Within DFT-PBEsol, LaZnAsN (R3m, rhombohedral) is found to have a wavenumber of the lowest-lying optical phonon at the Brillouin zone centre (negative if imaginary) of 85.45 1/cm, a basal-plane resistivity due to electron-phonon scattering at room temperature of 62.99 μΩ cm, a c-axis electron-phonon resistivity at room temperature of 94.32 μΩ cm, a λep of 0.620 and an electronic mean free path ℓ at room temperature of 2.762 nm. Within r²SCAN with HSE06 band edges, Cr on Ca's site in SrCaSi (Pnma) (in the growth that favours it most) is found to have a formation energy (charge +2, Fermi level at VBM) of 0.94 eV, a formation energy (charge +1, Fermi level at VBM) of 0.98 eV, a formation energy (charge 0, Fermi level at VBM) of 1.25 eV and a formation energy (charge -1, Fermi level at VBM) of 1.71 eV. Within r²SCAN+rVV10, Au2SbO3 (P-1, triclinic) (remark: the magnetic order is undecided) is found to have a magnetization M of 0.01 Bohr magnetons per atom. Within DFT-r2SCAN, BaHfWO6 (P2_12_12_1, orthorhombic) is found to have a crystallographic density Dx of 7.68 g/cm³, a formation energy with respect to competing phases of 44 meV per atom and a cohesion energy of 6.85 eV atom⁻¹. When W2B (I4/mcm) is measured, the volume is 12.26 Å³/atom (diffraction). W2B (I4/m, tetragonal) was studied in DFT-r2SCAN, where its average volume per atom equals 12.3 Å³ per atom. Within DFT-r2SCAN, Hf2NbMn (P4/mmm) is found to have a magnetization M of 0.00 Bohr magnetons per atom. EuMg2H6 (P4/mmm, tetragonal) was studied in DFT-r2SCAN, where its solar absorptance at zero transmittance equals 87 %, its T_vis of a 10 nm film equals 82 %, its width of the hyperbolic region equals 0.00 eV and its absorptive part ε2 of the interband dielectric function averaged from 800 to 2500 nm equals 1.5. Within DFT-r2SCAN, AuPO4 (C2/c, monoclinic) (at 300 K) is found to have a single-grain lattice thermal conductivity κl (a axis, 100 nm grain) of 9.2 W/m-K, a phonon thermal conductivity in the b direction inside one 100 nm grain of 3.2 W/m-K and a single-grain lattice thermal conductivity κl (c axis, 100 nm grain) of 7.9 W/m-K. MoSi2-type Ti2Pd was studied in DFT-r2SCAN, where its rate of change of the top mode's frequency with pressure equals 3.1 cm-1/GPa, its mode Grüneisen parameter γ(ω_max) equals 1.46, its minimum phonon Gruneisen parameter with a low-frequency cutoff of 50 cm-1 equals 1.39 and its K0 equals 151 GPa. O on the F site (next to 1 Co) in BiCo2F9 (P321, trigonal) (1 in 27) was studied in DFT-r2SCAN (remark: not the ground state), where its average distance from the impurity site to its closest neighbour equals 1.605 Å. Ba3IrO6 (C2/m) (+2.4% biaxial strain in the (010) plane, other dimensions held) was studied in DFT-HSE06 (remark: doubtful: two programs disagree under PBEsol), where its magnetization M equals 0.30 Bohr magnetons per atom. C20H30Cl2MnN8O4 (P-1) was studied in DFT-HSE06, where its calculated Eg equals 2.36 eV. CuTi2O2(PO4)2 (P2_1/c, monoclinic) was studied in r²SCAN+U, where its calculated smallest valence-to-conduction band separation at the same k-point equals 2.50 eV. Sc3VPt12 (P4/mmm) was studied in DFT-r2SCAN, where its zz component of the V electric-field-gradient tensor in its principal axis system equals -3.09 ×10²¹ V/m², its (Vxx − Vyy)/Vzz at the V site equals 0.00, its V NQCC (absolute value) equals 3.89 MHz and its maximum vanadium nuclear quadrupole resonance (NQR) frequency equals 0.833 MHz. AlO (Imm2, orthorhombic) (on the lattice of GaO) was studied in PET-OMAD-S (machine-learned potential) (remark: without LO-TO splitting), where its highest Γ-point phonon frequency equals 638 1/cm. K2CaSnBr6 (R3, rhombohedral) was studied in r²SCAN+rVV10, where its conduction-band effective mass equals 1.30 m_e. Pt2TcO6 (P-31m, trigonal) was studied in DFT-r2SCAN, where its E_form equals -0.90 eV atom⁻¹. NiGaF6 (R-3, rhombohedral) was studied in r²SCAN+U, where its average second-order on-site IFC of Ni atoms equals 369 N/m, its average second-order on-site IFC of Ga atoms equals 326 N/m and its average second-order on-site IFC of F atoms equals 143 N/m. Mobile holes (h⁺) in Sr3Ge2B6O16 (P-1, triclinic) was studied in r²SCAN with spin–orbit coupling (remark: The holes are so heavy that they may hop rather than move in bands, which the calculation assumes), where its absolute Seebeck coefficient S(T = 300 K) at doping level N = 1e+18 cm⁻³ equals 746 uV/K, its absolute Seebeck coefficient S(T = 300 K) at doping level N = 1e+19 cm⁻³ equals 548 uV/K, its absolute Seebeck coefficient S(T = 300 K) at doping level N = 1e+20 cm⁻³ equals 350 uV/K and its absolute Seebeck coefficient S(T = 300 K) at doping level N = 1e+21 cm⁻³ equals 156 uV/K. Tl2NbI4Br2 (C2/m) was studied in r²SCAN+rVV10, where its average volume per atom equals 35.3 Å³ per atom. P2S7 (P2_1/c, monoclinic) was studied in r²SCAN+rVV10 and r²SCAN, where its band center of the strongest IR absorption equals 674 1/cm, its integrated intensity of the strongest infrared absorption band equals 1000 km/mol, its summed IR intensity ΣI_IR equals 2431 km/mol and its highest infrared-active longitudinal optical mode frequency equals 706 1/cm. Pd2AuSn4 (C2/m, monoclinic) was studied in DFT-r2SCAN, where its unscreened plasma frequency equals 5.94 eV, its rms band velocity at the Fermi level equals 9.30 ×10⁵ m/s, its resistivity–mean free path product (ρλ) equals 13.5 ×10⁻¹⁶ Ω m², its minimum plasma frequency equals 4.61 eV, its maximum plasma frequency equals 7.01 eV and its ρλ product along the best axis equals 10.2 ×10⁻¹⁶ Ω m². Experiment gives BiI3 (R-3) a volume of 42.23 Å³/atom (diffraction). rhombohedral BiI3 (R-3, rhombohedral) was studied in HSE06+D3, where its average volume per atom equals 40.2 Å³ per atom. Sc2Zr2Se3S3 (Pm, monoclinic) was studied in BEEF-vdW, where its average volume per atom equals 23.4 Å³ per atom.